tetragonal Cu2O2Sr (I4_1/amd) / PBE0 / computed smallest direct gap 3.91 eV / computed band gap with SOC 3.86 eV / calculated density 5.54 g/cm3 / decomposition energy (negative if stable) -12 meV per atom [experiment: band gap = 3.3 eV, band gap = 3.2 eV (p-type), density = 5.51 g/cm³ (single crystal, direct density measurement)]
MoAlCN (P63mc) / r²SCAN / computed smallest direct gap 1.11 eV
rhombohedral EuRbS2 (R-3m) / HSE06 / computed smallest direct gap 1.50 eV
tetragonal AlO4Ta (I4_1/a) / HSE06 / computed smallest direct gap 5.33 eV / computed band gap with SOC 5.27 eV